With r²SCAN with HSE06 band edges, we obtain for a Li-for-Zn substitution in CdP4Si2Zn in I-4 (Δμ at the growth limit of lowest defect ΔH_f) an E_form (E_F at midgap) of 0.18 eV.
As measured, KZnF3 (Pm-3m) has a bulk modulus of 79.97 GPa (perovskite, 295 K, adiabatic, ultrasonic pulse). Calculations on perovskite KZnF3 in Pm-3m (on the r2SCAN structure) with AFQMC, under hydrostatic pressure (remark: in a supercell of 5 atoms, carried to the infinite crystal by the RPA) yield a bulk modulus B of 73 GPa.
Calculations on Cs3F7Ge in P4/mbm with DFT (r2SCAN) yield a wavenumber of the most intense infrared band of 582 cm⁻¹, an absolute infrared intensity of the most intense band of 593 km/mol, an infrared intensity sum of 1972 km/mol and a largest ω_LO among the polar modes of 620 cm⁻¹.
Calculations on NdRb2Se4Y in P2/m with r²SCAN+rVV10 yield a CBM effective mass of 0.56 m_e.
With r²SCAN+rVV10 with HSE06 band edges, we obtain for AuZn(100) on a tetragonal BaTiO3(100) substrate (remark: this method failed a lab check: a barrier's change between two metals on one substrate) an electron barrier height of 0.0800 eV and a hole barrier height of 3.20 eV.
With DFT (r2SCAN), we obtain for MgTi2 in I4/mmm an elastic tensor component C11 of 190 GPa, an elastic tensor component C12 of 5.2 GPa, an elastic tensor component C13 of 38.7 GPa, an elastic tensor component C33 of 154 GPa, an elastic tensor component C44 of 62.4 GPa and an elastic tensor component C66 of 7.6 GPa.
Calculations on Bi2Ti4V in I4/mcm with DFT (r2SCAN) yield an interband contribution to ε_2 at 0.5 eV of 25, an interband contribution to ε_2 at 0.75 eV of 24, an interband contribution to ε_2 at 1 eV of 27, an interband contribution to ε_2 at 1.25 eV of 32, an interband contribution to ε_2 at 1.5 eV of 31 and an interband contribution to ε_2 at 2 eV of 26.
With r²SCAN+rVV10, we obtain for BrFNi in P2_1/m a volume per atom of 18.0 Å³ per atom.
Calculations on a Ni-for-Zn substitution in BaO7Si2Zn2 in Cmcm with r²SCAN with HSE06 band edges yield a (0/+) level relative to the valence band maximum of 1.50 eV, a (0/+) level's depth below the conduction band minimum of 3.77 eV, a (-/0) level relative to the valence band maximum of 4.63 eV and a (-/0) level's depth below the conduction band minimum of 0.64 eV.
With PBEsol+DMFT, we obtain for Co3Fe2Ga in P2/m a largest long-lived d-shell local moment in the paramagnetic state of 2.483 μB and a maximum equal-time d-shell moment of 2.718 μB.
Calculations on Nb4RuTa4 in I4/mmm with DFT (r2SCAN) yield a ħω_p of 5.58 eV, a v_F,rms of 4.55 ×10⁵ m/s, a resistivity–mean free path product (ρλ) of 8.24 ×10⁻¹⁶ Ω m², a smallest intraband plasma frequency of 4.66 eV, a largest principal plasma frequency of 7.07 eV and a resistivity × MFP along the best axis of 5.07 ×10⁻¹⁶ Ω m².
In the lab, unstrained C24H16F4I2N2 (P-1) shows a volume of 11.66 Å³/atom (173 K, diffraction). With PET-OMat-S+D3(BJ) (machine-learned potential), we obtain for C24H16F4I2N2 in P-1 (+1.2% uniaxial strain along [010]) a volume per atom of 11.5 Å³ per atom.
Calculations on IrSi3V12 in Pmmm with DFT (r2SCAN) yield a bare Drude plasma energy of 2.33 eV, a first (lowest) plasmon energy of 21.39 eV, a plasmonic figure of merit −ε′/ε″ at 633 nm of 0.15, an absorptance averaged over the solar spectrum in the opaque limit of 35 %, a VLT (10 nm film) of 14 % and a bandwidth of hyperbolic dispersion of 0.00 eV.
With DFT (r2SCAN), we obtain for C4HfTi3 in Pm-3m an interband contribution to ε_2 at 0.5 eV of 37, an interband contribution to ε_2 at 0.75 eV of 32, an interband contribution to ε_2 at 1 eV of 26, an interband contribution to ε_2 at 1.25 eV of 21, an interband contribution to ε_2 at 1.5 eV of 18 and an interband contribution to ε_2 at 2 eV of 17.
With PET-MAD-S 1.6 (machine-learned potential), we obtain for LiBrF4 in I-4 (remark: doubtful: it relaxed to a cell whose proportions differ from the given one's by over 8%) a second-order elastic constant C44 of 4.63 GPa, a Poisson's ratio (Hill) of 0.326, a longitudinal wave speed c_L in a polycrystal of 3.120 km s⁻¹, a speed of sound (shear waves, polycrystal) of 1.586 km s⁻¹ and a Debye characteristic temperature from elastic data of 215.6 K.
With r²SCAN+U, we obtain for CaI6RbU in P-31c a 4p-projected electron count per Rb site in the occupied bands of 6.0, a VBM-referenced center of mass of the occupied Rb 4p partial DOS of -11.22 eV, a 6d-projected electron count per U site in the occupied bands of 1.8, a 5f-projected electron count per U site in the occupied bands of 3.2, a VBM-referenced center of mass of the occupied U 5f partial DOS of -0.07 eV and a 5p-projected electron count per I site in the occupied bands of 5.5.